Calculations on the calcium copper silver silicide CaCuAgSi2 (I-4m2) with GGA-PBEsol yield an electron-phonon resistivity at 300 K of 8 micro-ohm cm.
With PBEsol+SOC, we obtain for cubic PtBi2 an electron-phonon resistivity at 300 K of 37 micro-ohm cm. In the lab, it shows a resistivity of 40 μΩ cm (single crystal, 300 K, dc transport in the).
With GGA-PBEsol, we obtain for the tantalum niobium aluminum boride TaNb2AlB8 (P6/mmm) an electron-phonon resistivity at 300 K of 13 micro-ohm cm.
With PBEsol+SOC, we obtain for the rhodium lead selenide Rh3Pb2Se2 (R-3m) an electron-phonon resistivity at 300 K of 85 micro-ohm cm.
Calculations on rock salt HfC with r2SCAN meta-GGA yield an electron-phonon resistivity at 300 K of 13 micro-ohm cm. Experimentally, HfC (Fm-3m) has a resistivity of 37 μΩ cm (298 K).
With r2SCAN meta-GGA, we obtain for the niobium silicide Nb3Si2 (P4/mbm) an electron-phonon resistivity at 300 K of 45 micro-ohm cm.
With r2SCAN meta-GGA, we obtain for intermetallic NiAl (P2_13) an electron-phonon resistivity at 300 K of 22 micro-ohm cm. When NiAl (β, Pm-3m) is measured, the resistivity is 8.4 μΩ cm (298 K).